Simulation summary

compound; space group; system; functional; volume [Å³ per atom]; expt.
B2 AlNi; Pm-3m; P = 7.5 GPa; PET-OMAD-S (machine-learned potential); 11.2; AlNi (Pm-3m) at ambient pressure: volume 11.96 Å³/atom (diffraction)
MgCd2ZnSe4; Amm2; -; PET-OMAD-S+D3(BJ) (machine-learned potential); 25.3; -
CuBa2O3; Immm; -; DFT-r2SCAN; 17.0; -
zinc-blende AlAs; -; -; LAK; 23.5; volume 22.67 Å³/atom (diffraction)
BeLi3H5; Fm-3m; -; DFT-r2SCAN; 8.5; -
T2-MgAl2C2; P-3m1; at 2 GPa; DFT-PBE; 11.5; MgAl2C2 (P-3m1) at ambient pressure: volume 11.49 Å³/atom (298 K, diffraction)
rutile-type SiO2; -; -; BKS (force field); 7.6; volume 7.79 Å³/atom (diffraction)
ZrBr; P3m1; -; r²SCAN+rVV10; 24.9; ZrBr (R-3m): volume 24.86 Å³/atom (diffraction)